Simulation summary

Compound	Symmetry	Case	observed	Functional	Remark	Result
orthorhombic PbPdPt2O6	Cmmm, No. 65	-	-	DFT (PBEsol)	-	ΔE_f -0.68 eV per atom
La2Hf2O7(110) on top of Ti(0001)	-	-	-	r²SCAN+rVV10	this method missed its lab check	film's static dielectric constant along the surface normal 25.2
monoclinic RbNaCdCl4	P21/m, No. 11	-	-	r²SCAN+rVV10	-	electron effective mass along the b axis 0.49 m₀; electron effective mass at 6° from [101] 0.52 m₀; electron effective mass at 8° from [10−1] 0.53 m₀
hexagonal MnAl5	P-62m, No. 189	-	-	r2SCAN meta-GGA	metallic, and in good metals electrons carry most of the heat	bulk-to-shear modulus ratio 1.35; speed of sound (longitudinal) 6.64 km/s; S-wave velocity V_S 4.05 km/s; average sound velocity 4.47 km/s; Debye temperature (Θ_D) 541 K; minimum lattice thermal conductivity κ_min 1.4 W m⁻¹ K⁻¹
cubic AgMn4S8	F-43m, No. 216	-	-	r2SCAN meta-GGA	-	log-log slope of magnetic moment versus volume 0.76; hydrostatic bulk modulus 61.9 GPa
tetragonal Hf2Ni2InBi	I-42d, No. 122	-	-	r2SCAN meta-GGA	-	In 5p orbital occupancy per atom 2.6; centroid of the occupied In 5p PDOS (E_VBM = 0) -2.23 eV; Bi 6s orbital occupancy per atom 1.6; centroid of the occupied Bi 6s PDOS (E_VBM = 0) -11.90 eV; Bi 6p orbital occupancy per atom 3.6; centroid of the occupied Bi 6p PDOS (E_VBM = 0) -3.64 eV
hexagonal Sc3CoGa3Si2	P-62m, No. 189	-	-	r2SCAN meta-GGA	-	average partial charge on scandium by Bader partitioning 1.50 e; average partial charge on cobalt by Bader partitioning -0.94 e; average partial charge on gallium by Bader partitioning -0.21 e; average partial charge on silicon by Bader partitioning -1.47 e
TaMoN(001) on top of PbTe(100)	-	-	-	r²SCAN+rVV10	this method failed a lab check: work of separation	ideal work of separation 0.852 J/m^2
tetragonal Ti3Fe4Ga	P4/mmm, No. 123	neutral V_Fe (14-fold site), calculated in a cell of 32 atoms	-	DFT (PBEsol)	-	mean radial shift ⟨Δr⟩ of the defect's first neighbours (negative if inward) -0.009 angstrom; maximum host-atom displacement 0.044 angstrom
Ni2PtCu	I4/mmm	-	-	r²SCAN + spin-orbit coupling	-	orbital magnetic moment of nickel with spins along c 0.037 μB; m_L(Pt) with spins along the a direction 0.119 μB
trigonal SrAg2S2	P-3m1, No. 164	-	-	rSCAN	-	volume per atom 22.3 A^3/atom
tetragonal YMn4Al8	I4/mmm, No. 139	-	-	r2SCAN meta-GGA	-	log-log slope of magnetic moment versus volume 1.44; hydrostatic bulk modulus 95.5 GPa
monoclinic La6RhIr2	C2/c, No. 15	-	-	r2SCAN meta-GGA	-	La 5d orbital occupancy per atom 2.0; centre of gravity of the occupied La 5d states with respect to the Fermi energy -2.02 eV; La 4f orbital occupancy per atom 0.2; centre of gravity of the occupied La 4f states with respect to the Fermi energy -2.21 eV; Rh 4d orbital occupancy per atom 8.4; centre of gravity of the occupied Rh 4d states with respect to the Fermi energy -2.63 eV
monoclinic Ce6S5Cl	C2/m, No. 12	-	-	r2SCAN meta-GGA	-	calculated E_gap 0.00 eV
monoclinic NH4La(SO4)2	P21/m, No. 11	valence-band holes	-	HSE06 + spin-orbit coupling	The holes are so heavy that they may hop rather than move in bands, which the calculation assumes	Seebeck coefficient (1e+18 cm⁻³ doping, 300 K) 759 μV K⁻¹; Seebeck coefficient (1e+19 cm⁻³ doping, 300 K) 561 μV K⁻¹; Seebeck coefficient (1e+20 cm⁻³ doping, 300 K) 365 μV K⁻¹; Seebeck coefficient (1e+21 cm⁻³ doping, 300 K) 183 μV K⁻¹
Pd(001) on fluorite-type BaF2(111)	-	-	-	r²SCAN+rVV10	this method failed a lab check: a work of adhesion's change between two substrates	ideal work of separation 0.630 J/m^2; W_ad (capped at 2γ_metal) 0.633 J/m^2; angle of contact 134 degrees
tetragonal Rb4LuSbCl12	P4/mmm, No. 123	121Sb Mössbauer spectrum	-	r²SCAN+rVV10	-	δ(Sb) relative to InSb 4.49 mm/s; signed quadrupole coupling constant (QCC) of Sb 0.72 mm/s; zz component of the Sb electric-field-gradient tensor in its principal axis system -1.65 ×10²¹ V/m²; antimony electric field gradient (EFG) asymmetry parameter 0.00
monoclinic Y2C3N6	C2/m, No. 12	-	-	DFT (PBEsol)	-	median of the energy distribution of optical transitions 6.491 eV
Hf2Ni/SiGe(100) metal-semiconductor junction	-	-	-	r²SCAN with HSE06 band edges	this method failed its lab check	Schottky barrier Φ_n 0.50 eV; Schottky barrier Φ_p 0.54 eV
trigonal Pt3Zn2Ga	P-3m1, No. 164	-	-	r2SCAN meta-GGA	-	ΔE_f -0.57 eV per atom
rhombohedral SrNiCuSi	R3m, No. 160	(11-20) surface plane, film 8.1 angstroms in thickness	-	HSE06 hybrid DFT	-	electron work function 3.40 eV
orthorhombic LuMnO3	-	-	-	r²SCAN+U	-	magnetic Curie temperature 89 K; T_MF 140 K; Θ_CW 140 K; total magnon bandwidth W_mag 38 meV; magnon stiffness 32 meV Å²; exchange stiffness constant A_ex 0.94 pJ/m
Sc2Se3	Fddd	-	-	r2SCAN meta-GGA	-	bulk elastic modulus 52 GPa
chloraluminite (AlCl3·6H2O)	-	-	volume = 10.92 Å³/atom (diffraction)	r²SCAN+rVV10	-	volume per atom 10.5 A^3/atom
tetragonal Y2Ni4ZnSn3	P-4m2, No. 115	-	-	r2SCAN meta-GGA	-	hyperbolic window width 0.00 eV; average interband ε₂ between 800 and 2500 nm 27
monoclinic CaSnTa2O8	C2/c, No. 15	spin-restricted	-	r²SCAN+rVV10	-	calculated E_gap 4.03 eV
a-TaScHfSiOx (Ta:Sc:Hf:Si = 52:26:17:5)	-	-	-	r²SCAN+rVV10	a learned potential made the glass	harmonic lattice specific heat C_V at 100 K 0.137 J/(g K); harmonic lattice specific heat C_V at 150 K 0.207 J/(g K); harmonic lattice specific heat C_V at 200 K 0.263 J/(g K); harmonic lattice specific heat C_V at 250 K 0.304 J/(g K); harmonic lattice specific heat C_V at 300 K 0.336 J/(g K); harmonic lattice specific heat C_V at 400 K 0.377 J/(g K)
Nb2WTe3S6	Pmc21	-	-	vdW-DF3-opt2	-	total magnetic moment per atom 0.00 μ_B/atom
monoclinic TeBr	C2/m, No. 12	(001) surface plane	-	r²SCAN+rVV10	-	surface IP 6.52 eV
hexagonal Ca3CuGa3Ge2	P-62m, No. 189	-	-	r2SCAN meta-GGA	-	zz component of the Ca electric-field-gradient tensor in its principal axis system -1.16 ×10²¹ V/m²; calcium electric field gradient (EFG) asymmetry parameter 0.90; Ca quadrupolar coupling magnitude 1.15 MHz; highest zero-field quadrupole resonance frequency of the Ca nuclei 0.225 MHz; zz component of the Cu electric-field-gradient tensor in its principal axis system 0.46 ×10²¹ V/m²; copper electric field gradient (EFG) asymmetry parameter 0.00
Cm InGa3N4(010) [wurtzite (11-20)] on Fddd Ag2SO4(001)	-	-	-	r²SCAN+rVV10	-	ideal work of separation 1.25 J/m^2; minimum distance across the interface d_min 1.95 angstrom; interface dipole potential 0.18 eV
LiVO(CO3)	P21/c	-	-	r²SCAN+U	-	total magnetic moment per atom 0.29 μ_B/atom